{"formula": "TiPtHg", "sg": "P4/nmm", "xc": "r²SCAN", "softest optical mode frequency at q = 0 (negative if unstable) [cm⁻¹]": 42.34}
{"formula": "Sr3Ga3Ge2SbO14", "sg": "P321", "xc": "r²SCAN", "electron Fröhlich coupling constant": 2.71, "electron polaron binding energy [meV]": 125, "electron-polaron mass m_pol [m_e]": 0.67, "Fröhlich coupling constant α for holes": 11.8, "mean LO phonon frequency ωLO [meV]": 44}
{"formula": "AlIrO4", "sg": "I4_1md", "xc": "r²SCAN", "ΔEf [eV atom⁻¹]": -1.9}
{"formula": "Fr2NaAcCl6", "sg": "Fm-3m", "xc": "r2SCAN+SOC", "energy separation of the spin-split valence bands [meV]": 0.00, "spin-splitting parameter α of the valence band [eV Å]": 0.00, "conduction-electron spin splitting [meV]": 0.00, "spin-splitting coefficient α for conduction electrons [eV Å]": 0.00}
{"formula": "MgPdZn3", "sg": "P2_1/m", "xc": "r²SCAN", "ρ × λ (worst axis) [×10⁻¹⁶ Ω m²]": 22.4}
{"formula": "HfNiPtCu (001) surface", "sg": "I-4m2", "case": "terminated by HfCu over NiPt and, on the other side, terminated by NiPt over HfCu", "xc": "r²SCAN", "avg. surface energy γs [J/m2]": 2.30, "mean direction-averaged surface stress (tensile positive) [N/m]": 2.6}
{"formula": "Sr2Ti7O16", "sg": "R-3", "xc": "r²SCAN", "CBM effective mass [m_e]": 7.00}
{"formula": "β-Sr2SiO4", "sg": "P21/c", "case": "Li on Sr's site, site 4e at 0.31 0.16 0.08", "xc": "DD-RSH-CAM", "remark": "further charges may be stable", "no-phonon line energy for electron trapping by the defect in charge state 0 [eV]": 6.03, "relaxation energy E_rel (electron capture, initial charge 0) [eV]": 1.72, "average phonon energy for electron capture in charge state 0 [meV]": 67, "lower limit on the Huang–Rhys factor for electron capture by a center of charge 0": 25.8, "configuration-coordinate crossing-point barrier for electron capture by the 0 charge state [eV]": 2.71, "emission maximum assuming radiative electron capture by a center of charge 0 [eV]": 4.31}
{"formula": "Na3Y2(BO3)3", "sg": "Amm2", "xc": "r2SCAN shifted to the HSE06 gap", "refractive index along the a axis at 589 nm": 1.72, "refractive index along the b axis at 589 nm": 1.73, "index of refraction along c at a wavelength of 589 nm": 1.71}
{"formula": "ordered Hf1.5Zr0.5CSn", "sg": "P3m1", "xc": "PET-MAD-S 1.6 (machine-learned potential)", "elastic modulus C44 [GPa]": 95.81, "Poisson's ratio (Hill)": 0.205, "polycrystalline longitudinal sound velocity [km s⁻¹]": 4.703, "transverse wave speed cT in a polycrystalline solid [km s⁻¹]": 2.865, "Debye temperature from elastic constants [K]": 362.6}
{"formula": "Nb2WMo2", "sg": "Cmcm", "xc": "r²SCAN", "CIE L*": 81, "colour parameter a*": 2, "b* coordinate in CIELAB colour space": 0.00, "C*": 2}
{"formula": "Janus SnSeS", "xc": "r2SCAN+SOC", "remark": "The undoped crystal's own electrons and holes change the coefficient by 10 μV/K or more up to 10¹⁸ per cm³ at 900 K, and the second set's often at heavier doping and lower temperature too. Those values hang on the gap, and on giving electrons and holes the same relaxation time. r2SCAN usually makes a gap too narrow. HSE06 gives these bands a gap of 1.48 eV", "600 K intrinsic carrier concentration [per cm³]": 4.2e+15, "900 K intrinsic carrier concentration [per cm³]": 3.2e+17}
{"formula": "BeZn2P2", "sg": "P4_2/nmc", "xc": "r²SCAN", "total magnetic moment per atom [Bohr magnetons per atom]": 0.0}
{"formula": "NiRu3Al4", "sg": "Pmmm", "xc": "r²SCAN", "bulk modulus B0 [GPa]": 209}
{"formula": "MgGeF6", "sg": "R-3", "xc": "r²SCAN", "number of 4s electrons per germanium atom in filled states": 0.5, "germanium 4s band centre (filled states only, valence band top at zero) [eV]": -6.56, "number of 4p electrons per germanium atom in filled states": 0.7, "germanium 4p band centre (filled states only, valence band top at zero) [eV]": -3.71, "number of 2p electrons per fluorine atom in filled states": 5.7, "fluorine 2p band centre (filled states only, valence band top at zero) [eV]": -1.49}
{"formula": "KCO2H", "sg": "Cmcm", "xc": "r²SCAN", "ΔEf [eV atom⁻¹]": -1.4, "expt.": "formation enthalpy -679.7 kJ/mol, or -1.409 eV/atom (298.15 K, critically evaluated thermochemical data)"}